First-principles data

crystal & space group & case & theory & result & lab value \\
\hline
tetragonal Lu2MnO2Se2 & P-4m2 & - & r2SCAN meta-GGA & average volume per atom 18.2 Å³ per atom & - \\
orthorhombic Zr7Co2Rh2 & Imm2 & - & r2SCAN meta-GGA & V_zz at the Co nucleus 6.04 ×10²¹ V/m²; electric field gradient asymmetry η at the cobalt nucleus 0.42; magnitude of the Co quadrupole coupling constant 61.4 MHz; highest-frequency Co NQR line 12.9 MHz & - \\
tetragonal MnAu8 & I4/mmm & - & r2SCAN meta-GGA & highest spin moment in any atom-centred sphere 4.37 Bohr magnetons & - \\
trigonal Ba3SrRe2O9 & P-3m1 & (01-12) slab & r2SCAN meta-GGA & E_vac − E_VBM 2.52 eV & - \\
rhombohedral Sc4Mg3Sn & R-3m & - & r2SCAN meta-GGA & magnetic moment per atom 0.00 μB/atom & - \\
orthorhombic SrY2S4 & Pnma & H interstitial defect, in the growth environment that most promotes this defect & r2SCAN with HSE06 band edges & formation energy at the VBM for charge state +1 -0.02 eV; formation energy at the VBM for charge state -1 3.72 eV & - \\
orthorhombic Sr4(CN2)N2 & Pnma & - & r2SCAN+rVV10 & E_f -0.89 eV atom⁻¹ & - \\
MnWO4 & P2/c & - & r2SCAN+U & bulk elastic modulus 139 GPa & bulk modulus 131 GPa (single crystal, high-pressure single-crystal diffraction of Macavei and Schulz) \\
Ca2HfZrSb4 & P2/m & - & r2SCAN+rVV10 & average volume per atom 27.8 Å³ per atom & - \\
β-quartz-type beryllium difluoride & - & - & r2SCAN meta-GGA & slope of E_g versus pressure 37.6 meV/GPa; computed bandgap volume deformation potential α_V -2.66 eV; computed direct-gap volume deformation potential a_V -2.28 eV; B 70.7 GPa & BeF2 (amorphous): bulk modulus 19 GPa (adiabatic) \\
hexagonal HfZr2 & P-62m & - & r2SCAN meta-GGA & number of electrons outside the atoms per formula unit 0.05 & - \\
orthorhombic RhCuB & Fdd2 & - & r2SCAN meta-GGA & bare conduction-electron plasma energy E_p 3.11 eV; lowest bare plasma energy over all polarisations 2.62 eV; first (lowest) plasmon energy 15.92 eV; total solar absorptance of an opaque surface 46 %; visible light transmittance of a 10 nm film 24 %; energy width ΔE of the hyperbolic window 0.00 eV & - \\
orthorhombic Rh3Sn2Ge & Cmcm & - & r2SCAN meta-GGA & E_f -0.52 eV atom⁻¹ & - \\
ZrRhZn & P-62m & - & r2SCAN meta-GGA & real dielectric function ε_1(633 nm) 4.3; Im(ε) at 633 nm 17 & - \\
orthorhombic Y5Co2Te2 & Cmcm & - & r2SCAN+rVV10 & Y 4d contribution to N(E_F) in states per eV per Y atom 0.80; Co 3d contribution to N(E_F) in states per eV per Co atom 0.49; Te 5s contribution to N(E_F) in states per eV per Te atom 0.009; Te 5p contribution to N(E_F) in states per eV per Te atom 0.075 & - \\
Eu2Rh3Ga9 & Cmcm & - & r2SCAN meta-GGA & magnetic moment per atom 0.00 μB/atom & - \\